DFT results

LaAgSb$_{2}$ in #129 by SCAN => a 4.394 Å, c-axis lattice parameter 10.931 Å; vs experiment: a = 4.391, c = 10.848 Å (tetragonal ZrCuSi2-type, powder XRD)
HfZr$_{2}$Pt$_{4}$Ge$_{4}$ in #71 by r2SCAN meta-GGA => a 4.092 Å, lattice constant b 6.894 Å, c-axis lattice parameter 13.37 Å, D$_{calc}$ 12.61 g/cm3, average nearest-neighbor distance 2.578 Å, minimum first-shell coordination distance d$_{min}$ of Zr 2.938 Å
GaAl$_{2}$BP$_{4}$ in #156, +1.5% biaxial strain in the (0001) plane by DFT (PBEsol) => a 3.735 Å, c-axis lattice parameter 12.27 Å, D$_{calc}$ 2.896 g/cm3, average nearest-neighbor distance 2.227 Å, minimum first-shell coordination distance d$_{min}$ of P 1.981 Å, longest center-to-vertex distance in the P coordination polyhedron 2.382 Å
Sr$_{2}$Pd$_{3}$ZnSi$_{4}$ in #21, point defect Cu$_{\mathrm{Pd}}$ (4-fold site), 1 in 9 by r2SCAN meta-GGA => a 6.021 Å, lattice constant b 6.018 Å, c-axis lattice parameter 10.20 Å, average of the 4 shortest interatomic distances from the doping site 2.510 Å, relative variation of the volume per atom -0.420 %
Sr2AlAsO6 in Fm-3m by r2SCAN meta-GGA => a 7.543 Å, D$_{calc}$ 5.774 g/cm3, average nearest-neighbor distance 2.018 Å
Ni6CuAgGa4 in I4/mmm by r2SCAN meta-GGA => a 4.017 Å, c-axis lattice parameter 17.95 Å, D$_{calc}$ 9.202 g/cm3, average nearest-neighbor distance 2.462 Å, minimum first-shell coordination distance d$_{min}$ of Ag 2.598 Å, longest center-to-vertex distance in the Ag coordination polyhedron 3.012 Å
Ni$_{3}$Cu$_{2}$Zn$_{3}$ in #71, +1.5% biaxial strain in the (001) plane by r2SCAN meta-GGA => a 2.815 Å, lattice constant b 4.140 Å, c-axis lattice parameter 16.27 Å, D$_{calc}$ 8.745 g/cm3, average nearest-neighbor distance 2.468 Å, minimum first-shell coordination distance d$_{min}$ of Ni 2.446 Å
Pt$_{2}$Al$_{3}$ in #164 by BEEF-vdW => a 4.248 Å, c-axis lattice parameter 5.256 Å; vs experiment: a = 4.207, c = 5.173 Å (Ni2Al3 type, powder XRD with LaB6 standard)
Yb$_{4}$As$_{3}$ in #220, point defect Lu$_{\mathrm{Yb}}$, 1 in 16 by r2SCAN meta-GGA => a 8.749 Å, average of the 9 shortest interatomic distances from the doping site 3.110 Å, relative variation of the volume per atom -0.696 %
LaFeO$_{3}$ in #74, +1.6% biaxial strain in the (001) plane by r2SCAN meta-GGA => a 5.626 Å, lattice constant b 7.998 Å, c-axis lattice parameter 5.546 Å, D$_{calc}$ 6.461 g/cm3, average nearest-neighbor distance 2.091 Å, minimum first-shell coordination distance d$_{min}$ of La 2.358 Å; vs experiment: unstrained LaFeO3 (orthorhombic, Pnma): density = 6.63 g/cm³
Sc$_{2}$Te$_{3}$ in #148 by r2SCAN meta-GGA => a 7.188 Å, c-axis lattice parameter 20.51 Å, D$_{calc}$ 5.133 g/cm3, average nearest-neighbor distance 2.912 Å; vs experiment: Sc2Te3 (phase not stated): density = 5.29 g/cm³
NiZn$_{2}$Al in #194 by r2SCAN meta-GGA => a 4.059 Å, c-axis lattice parameter 7.623 Å, D$_{calc}$ 6.609 g/cm3, average nearest-neighbor distance 2.414 Å
BaMg2Sb2 in I4/mmm by r2SCAN meta-GGA => a 4.572 Å, c-axis lattice parameter 14.82 Å, D$_{calc}$ 4.604 g/cm3, average nearest-neighbor distance 3.057 Å, average distance between Ba and its 8 nearest neighbours 3.781 Å; vs experiment: BaMg2Sb2 (Al2CaSi2 type, P-3m1): density = 4.47 g/cm³ (X-ray density)
hcp Zn by DFT (PBEsol) => a 2.614 Å, c-axis lattice parameter 4.803 Å, D$_{calc}$ 7.641 g/cm3, average nearest-neighbor distance 2.614 Å; vs experiment: a = 2.66 Å (hex), density = 7.14 g/cm³ (distorted hcp, 298 K)
Au3Ag2 in C2/m, +1.2% biaxial strain in the (001) plane by r2SCAN meta-GGA => a 9.743 Å, lattice constant b 2.946 Å, c-axis lattice parameter 7.099 Å, D$_{calc}$ 15.28 g/cm3, average nearest-neighbor distance 2.886 Å, minimum first-shell coordination distance d$_{min}$ of Ag 2.898 Å
Y$_{2}$Pd$_{9}$Te in #123, point defect Bi$_{\mathrm{Y}}$, 1 in 4 by r2SCAN meta-GGA => a 4.084 Å, c-axis lattice parameter 12.26 Å, average of the 12 shortest interatomic distances from the doping site 2.891 Å, relative variation of the volume per atom 0.265 %